Computed values

HSE06 with spin-orbit coupling run on SrP2 (P21/m) finished: theoretical band gap = 0.00 eV [measured: SrP2 (P21/c): band gap 1.3 eV (UV-vis spectroscopy)]
r2SCAN meta-GGA run on PtSnTh (F-43m) finished: net magnetic moment = 0.00 μB per atom
rev-vdW-DF2 run on Bi2InPSe3 (R3m) finished: density = 6.65 g/cm³, energy above competing phases = 76 meV/atom
DFT (PBE) run on MgNi2Y2 (P4/mbm) finished: density = 5.20 g/cm³, energy above competing phases = -5 meV/atom, cohesive energy = 4.26 eV/atom, states at Fermi level = 0.80 per eV per atom
r2SCAN+rVV10 run on Br2F2K2Pd (Pmm2) finished: formation energy = -1.83 eV per atom
r2SCAN meta-GGA run on BaCu2SeS (I4mm) finished: volume = 20.3 Å³ per atom
r2SCAN+U run on GeMn2O6Ru (R3) finished: density = 6.07 g/cm³, energy above competing phases = 107 meV/atom, states at Fermi level = 0.39 per eV per atom
DFT-LDA run on Ti2HfC2N (I4mm) finished: theoretical band gap = 0.00 eV